Calculated properties

crystal & symmetry & functional & computed band gap [eV] & experimental value \\
\hline
InBiBa2S5 & Cmc21 & optB88-vdW & 1.47 & band gap = 1.55 eV (UV-vis-NIR optical absorption) \\